We ran DFT-r2SCAN on Cu2O4Y (C2/c, monoclinic) and found that its largest altermagnetic band splitting is 0.14 eV, its average AM spin splitting is 0.037 eV and its energy by which the lowest altermagnetic ordering is favored over its best non-AM competitor is 2.3 meV per magnetic atom.
We ran DFT-r2SCAN on AgAu4In (C2/m, monoclinic) (remark: metallic, and in good metals electrons carry most of the heat) and found that its Wiedemann–Franz estimate of κe at T = 300 K is 88 W/(m K), its bulk modulus divided by modulus of rigidity is 7.20, its longitudinal sound velocity is 3.13 km/s, its transverse elastic wave velocity vt is 1.07 km/s, its average acoustic velocity is 1.22 km/s, its Debye temp. is 138 K and its κL,min is 0.43 W/(m K).
We ran DFT-r2SCAN on HfIrPt2 (P4/mmm, tetragonal) and found that its asymmetry parameter η of the Hf EFG tensor is 0.00.
When HIO3 (P212121) is calculated with DFT-r2SCAN (remark: signs depend on the cell's orientation), the SHG tensor component d14 is 6.63 pm/V.
When C12H36AgBiI12N4 (P-1, triclinic) is calculated with r2SCAN+rVV10 shifted to the HSE06 gap, the refractive index at 589 nm in a direction 34° from the a axis is 2.13, the refractive index at 589 nm in a direction 37° from the b axis is 2.21 and the refractive index (589 nm, 48° from c) is 2.25.
When Cu3Ga7 (Im-3m, cubic) is calculated with DFT-r2SCAN, the ε2^inter(3 eV) is 12 and the ε2^inter(5 eV) is 4.9.
We ran DFT-r2SCAN on Ir2Sn2Sr (I4/mmm, tetragonal) and found that its average Bader volume per Sr atom is 19.1 Å3, its average Bader volume per Ir atom is 24.6 Å3 and its average Bader volume per Sn atom is 22.3 Å3.
When unstrained AgAlS2 (I-42d) is measured, the band gap is 3.19 eV (single crystal, 300 K, thermoreflectance). We ran DFT-r2SCAN on silver aluminium sulfide (P3m1, trigonal) (+3% isotropic strain within the (0001) plane) and found that its calculated minimum direct energy gap is 2.509 eV.
When potassium replacing radium (K_Ra) in B5IO9Ra2 (Pnn2, orthorhombic) (4c position, (x, y, z) = (0.22, 0.55, 0.15), growth chemical potentials minimizing the defect's E_form) is calculated with r2SCAN with HSE06 band edges (remark: further charges may be stable), the E_form at the VBM (q = 0) is 1.94 eV and the E_form at the VBM (q = -1) is 3.34 eV.
We ran DFT-HSE06 on AgPoRb (P63/mmc, hexagonal) and found that its calculated band-gap energy is 0.46 eV.
We ran r2SCAN+rVV10 with HSE06 band edges on a Fddd Ag2SeO4(001)/P63/mmc MoSe2(0001) junction and found that its valence band offset of Ag2SeO4 with respect to MoSe2 is -1.74 eV and its conduction band offset of Ag2SeO4 with respect to MoSe2 is -1.10 eV.
When NiRuTi4 (P4/mmm, tetragonal) is calculated with DFT-r2SCAN, the DOS(EF) is 0.77 per eV per atom.
When Ge6Ho4Ir7 (Im-3m, cubic) is calculated with DFT-r2SCAN, the Re(ε) at 633 nm is 21 and the imaginary permittivity ε″ at 633 nm is 16.
We ran MACE-MPA-0 (machine-learned potential) on ThPbI6 (P-31c) and found that its volume per atom is 48.1 A^3/atom.
When W2ZnC (R-3m) is calculated with HSEsol+SOC, the volume per atom is 12.8 A^3/atom.
When C2Na2Pt (P-3m1, trigonal) is calculated with DFT-r2SCAN, the calculated minimum vertical band gap in the presence of SOC is 0.29 eV.